| Crystal | System | Method | Remark | Highest phonon wavenumber at q = 0 (without LO–TO splitting) [cm^-1] | experimental value |
|---|---|---|---|---|---|
| 15R-zinc sulfide | ε_[1-100] = -4.5%, uniaxial | r2SCAN | without LO-TO splitting | 347 | unstrained ZnS (F-43m): highest zone-centre phonon = 277 cm⁻¹ (Raman scattering at room temperature) |